## Ca1 Cu2 H6 Sr1 [C2/c]
r²SCAN results
Ca NQCC (absolute value): 2.01 MHz
maximum calcium nuclear quadrupole resonance (NQR) frequency: 0.394 MHz
main component V_zz of the EFG tensor at Cu: -4.96 ×10²¹ V/m²
Cu quadrupolar asymmetry parameter η_Q: 0.87
Cu NQCC (absolute value): 26.4 MHz
maximum copper nuclear quadrupole resonance (NQR) frequency: 14.8 MHz

## B2 Br8 Cs1 Na1 [P-3]
r²SCAN+rVV10 results
mean net atomic charge of Cs from Bader analysis: 0.86 e
mean net atomic charge of Na from Bader analysis: 0.88 e
mean net atomic charge of B from Bader analysis: 1.52 e
mean net atomic charge of Br from Bader analysis: -0.60 e

## Ag1 Br6 Na1 Pu1 [P-31c]
r²SCAN+rVV10 results
local magnetic moment on Pu: 4.07 μ_B
local magnetic moment on Br: -0.04 μ_B

## AlAs(110)/Hf interface
r²SCAN results
interface energy per unit area: -0.02 J/m^2

## Hf2TiSe6 [C2/m]
r²SCAN+rVV10 results
elastic stiffness C44: 29.3 GPa
elastic stiffness C55: 33.6 GPa
elastic stiffness C66: 23.5 GPa
elastic stiffness C15: 15.4 GPa
elastic stiffness C25: 8.3 GPa
elastic stiffness C35: 27.3 GPa

## Ca3 Cu2 Mg7 [R-3m]
r²SCAN results
imaginary part of the interband dielectric function at 3 eV: 4.3
imaginary part of the interband dielectric function at 5 eV: 2.6

## Ca1 Mg3 Y2 [P4/mmm]
r²SCAN results
imaginary part of the interband dielectric function at 0.5 eV: 66
imaginary part of the interband dielectric function at 0.75 eV: 38
imaginary part of the interband dielectric function at 1 eV: 17
imaginary part of the interband dielectric function at 1.25 eV: 16
imaginary part of the interband dielectric function at 1.5 eV: 17
imaginary part of the interband dielectric function at 2 eV: 14

## BaWO4(001) [I4_1/a]/GaP(110) [F-43m] heterointerface
r²SCAN+rVV10 with HSE06 band edges results
E_v(BaWO4) - E_v(GaP): -3.90 eV
E_c(BaWO4) - E_c(GaP): 0.104 eV

## La4SiO8 [Pnma], O vacancy, site 8d at 0.0 0.51 0.26, in the growth that favours it most
r²SCAN with HSE06 band edges results
formation energy at the VBM for charge state +2: -6.61 eV
formation energy at the VBM for charge state +1: -2.80 eV
formation energy at the VBM for charge state 0: 1.88 eV
formation energy at the VBM for charge state -1: 6.73 eV
formation energy at the VBM for charge state -2: 12.14 eV

## Al1 Cu3 Ga4 La2 [P-4m2], neutral gallium-site vacancy (site 2 of 3), 30-atom simulation cell
r²SCAN+SOC results
density of states within about 0.4 eV of the Fermi energy: 0.485 states/eV per atom

## 68.4TiO2-15HfO2-7Nb2O5-9.6SiO2 glass (mol%)
r²SCAN+rVV10 results
remark: a learned potential made the glass
vibrational specific heat (harmonic, T = 100 K): 0.197 J/(g K)
vibrational specific heat (harmonic, T = 150 K): 0.314 J/(g K)
vibrational specific heat (harmonic, T = 200 K): 0.408 J/(g K)
vibrational specific heat (harmonic, T = 250 K): 0.479 J/(g K)
vibrational specific heat (harmonic, T = 300 K): 0.532 J/(g K)
vibrational specific heat (harmonic, T = 400 K): 0.603 J/(g K)

## Ag1 In1 S5 Zn3 [P1]
a hybrid's calculation of manganese's light (HSE06 ΔSCF on r²SCAN+U's structure, scaled to measurement) results
luminescence energy of divalent manganese: 2.018 eV